r²SCAN+rVV10 run on Y6AsTe2Se3 [C2/m, No. 12] finished: arsenic electric field gradient (Vzz) = 1.26 ×10²¹ V/m², quadrupole asymmetry parameter for arsenic = 0.60, absolute value of eQV_zz/h at the arsenic nucleus = 9.45 MHz, maximum arsenic nuclear quadrupole resonance (NQR) frequency = 5.00 MHz, tellurium electric field gradient (Vzz) = 1.38 ×10²¹ V/m², quadrupole asymmetry parameter for tellurium = 0.76
r²SCAN with spin–orbit coupling run on VMn3Rh4 [Pmmm, No. 47] finished: magnetocrystalline anisotropy constant = 0.66 MJ/m³, magnetocrystalline anisotropy (MCA) = 0.15 meV per magnetic atom, μ₀H_a = 1.1 T, dimensionless magnetic hardness (κ) = 0.61, upper limit of the energy product = 437 kJ/m³, spin part of the magnetisation = 1.48 T
PET-MAD-S 1.6 (machine-learned potential) run on Ag3ZrF7 [R3m, No. 160] finished: formation energy per atom = -2.49 eV atom⁻¹
r2SCAN meta-GGA run on TiTaRhAu [P4mm, No. 99] finished: mean Bader atomic volume of titanium = 10.4 Å³, mean Bader atomic volume of tantalum = 16.7 Å³, mean Bader atomic volume of rhodium = 17.5 Å³, mean Bader atomic volume of gold = 20.6 Å³
dielectric-dependent PBE0 run on a-BO1.09N0.27 on a GaN substrate (remark: a learned potential made the glass) finished: calculated electronic band gap of the insulating layer = 8.368 eV
r²SCAN+rVV10 run on Ba3PbBr4F4 [P4mm, No. 99] finished: valence-band separation Ev1 − Ev2 = 0.00 eV
r2SCAN meta-GGA run on YbH2 [Pnma] finished: average volume per atom = 11.0 Å3/atom; vs measured: volume = 11.78 Å³/atom (diffraction)
r²SCAN+rVV10 run on C5H7O2Tl [Iba2] finished: formation energy per atom = -0.36 eV atom⁻¹
r2SCAN meta-GGA run on LaMg2Ni9 [R-3m] finished: B0 = 140 GPa
PBE0 run on wurtzite AlN [P63mc], C on N's site next to Mg on Al's site (remark: C_N–Mg_Al(+4) can rearrange into a lower defect; C_N–Mg_Al(+4) may not be converged; C_N(+4) may not be converged) finished: binding energy Eb (energy released on pairing) for C(N)^{4+} + Mg(Al)^{0} → (C(N)–Mg(Al))^{4+} = 2.99 eV
r²SCAN+rVV10 run on LaAl3Te6 [I222, No. 23] finished: calculated Eg^dir = 1.50 eV
r²SCAN+rVV10 run on cubic CoSi2(111) deposited on monoclinic ScAl3N4(010) [wurtzite (11-20)] (remark: this method failed a lab check: work of separation) finished: work of separation per unit area = 1.93 J/m²
r2SCAN meta-GGA run on Ca3IrIn [Fmmm, No. 69] finished: indium electric field gradient (Vzz) = -1.61 ×10²¹ V/m², quadrupole asymmetry parameter for indium = 0.32, absolute value of eQV_zz/h at the indium nucleus = 30.0 MHz, maximum indium nuclear quadrupole resonance (NQR) frequency = 4.96 MHz
r2SCAN meta-GGA run on Ba3ZrRuO7 [I4mm, No. 107], (103) surface plane, terminated by a half layer of O, with Ba beneath finished: vacuum work function = 2.59 eV
HSE06 hybrid DFT run on ZnTe [F-43m], N on Te's site next to a vacancy of Zn (remark: N_Te–v_Zn(+1) can rearrange into a lower defect; the host may rearrange around N_Te–v_Zn(+1); N_Te–v_Zn can rearrange into a lower defect) finished: binding energy Eb (energy released on pairing) for N(Te)^{1-} + V(Zn)^{0} + 2 h⁺ → (N(Te)–V(Zn))^{1+} = 0.57 eV
r2SCAN meta-GGA run on Rb4KCd3F12 [Im-3m] finished: μ0M = 0.032 T, spin polarisation at the Fermi level = -99 %
r2SCAN meta-GGA run on FeCo5Al4 [P4/mmm, No. 123] finished: plasma frequency = 3.68 eV, RMS Fermi velocity = 5.21 ×10⁵ m/s, ρ·λ = 20.1 ×10⁻¹⁶ Ω m², ωp,min = 2.89 eV, maximum plasma frequency = 4.02 eV, electrical resistivity times electron mean free path (ρ·λ) for transport along the best axis = 16.8 ×10⁻¹⁶ Ω m²
DD-RSH-CAM with spin-orbit coupling run on Bi2Ti2O7 [Fd-3m] finished: calculated energy gap = 3.79 eV; vs measured: band gap = 2.8 eV (pyrochlore, approximate)
r²SCAN, harmonic run on CaNiBN [P4/nmm, No. 129] finished: upper limit of the r2SCAN phonon spectrum = 1281 cm^-1, softest cell-doubling zone-boundary phonon in r2SCAN (imaginary frequencies given as negative) = 72 cm^-1, r2SCAN ratio of the top to the bottom of the first phonon gap (1 if gapless) = 1.22, CV per unit volume at 298 K (r²SCAN, harmonic) = 2.729 MJ/(m³·K)
r²SCAN+U run on PbCuTe2O7 [Pbcm, No. 57] finished: magnetic moment per atom = 0.00 μ_B/atom
r²SCAN+rVV10 run on NaCaInBr6 [P-31c, No. 163] finished: electron DOS mass mde = 0.65 m_e, conduction band effective density of states Nc at 300 K = 1.3e+19 per cm³, CB1–CB2 separation = 0.22 eV, effective hole mass = 3.1 m_e, density-of-states mass md* for holes = 6.6 m_e, effective density of states in the valence band at 300 K = 4.2e+20 per cm³
r²SCAN with HSE06 band edges run on SiC [P3m1, No. 156], interstitial C finished: unpaired-spin count for q = +2 = 0.00, unpaired-spin count for q = +1 = 1, unpaired-spin count for q = 0 = 2, unpaired-spin count for q = -1 = 1
r2SCAN meta-GGA run on Ca2N2At [C2/c] finished: energy above the convex hull = 29 meV per atom, density = 4.98 g/cm3, formation energy per atom including spin-orbit coupling = -0.948 eV atom⁻¹
r2SCAN meta-GGA run on PtTe on AlN(000-1) finished: interfacial energy γ = 1.91 J/m²